* MgAg2SiTe4 (Aem2, no. 39): SevenNet-0 (machine-learned potential) formation energy -0.24 eV atom⁻¹
* AuCrTe4 (P2/m, no. 10): r2SCAN computed band gap E_g 0.00 eV
* Ti2BC (P-3m1): PBEsol, fully quasi-harmonic average linear CTE at 300 K from full quasi-harmonic PBEsol calculations 5.0 10⁻⁶/K
* cubic BaTiO3, (001) in-plane biaxial strain of +0.8%: r2SCAN computed band gap E_g 2.17 eV; vs experimental value: unstrained BaTiO3 (Pm-3m): band gap 3.41 eV (thermal gap from high-temperature equilibrium conductivity (above 600 C), conductivity minimum vs PO2)
* Sr3LaP3 (R3c, no. 161): r2SCAN net magnetization 0.00 μB/atom
* cubic KZnF3: r2SCAN mean atomic volume 13.3 Å^3/atom; vs experimental value: volume 13.29 Å³/atom (diffraction)
* RbAlSiTe4 (Ama2, no. 40): r2SCAN+rVV10 formation energy -0.60 eV atom⁻¹
* MoSiC2 (P-4m2, no. 115): PBEsol formation energy 0.42 eV atom⁻¹
* CaCo3Ni2 (P6/mmm, no. 191): r2SCAN maximum atomic magnetic moment μ_max 1.93 μB, spontaneous magnetization 0.88 T, modulus of the electron spin polarization P(E_F) 68 %, energy gain of the FM state over the most stable alternative spin configuration 62 meV per magnetic atom
* MnFe7 (P2/m, no. 10), (001) in-plane biaxial strain of +3%, no out-of-plane cell relaxation: PBE net magnetization 2.08 μB/atom
* Ta2BS2 (P-3m1, no. 164): r2SCAN+rVV10 net magnetization 0.00 μB/atom
* Sc3InN4 (P4/mmm, no. 123): HSE06 computed min. direct gap 1.341 eV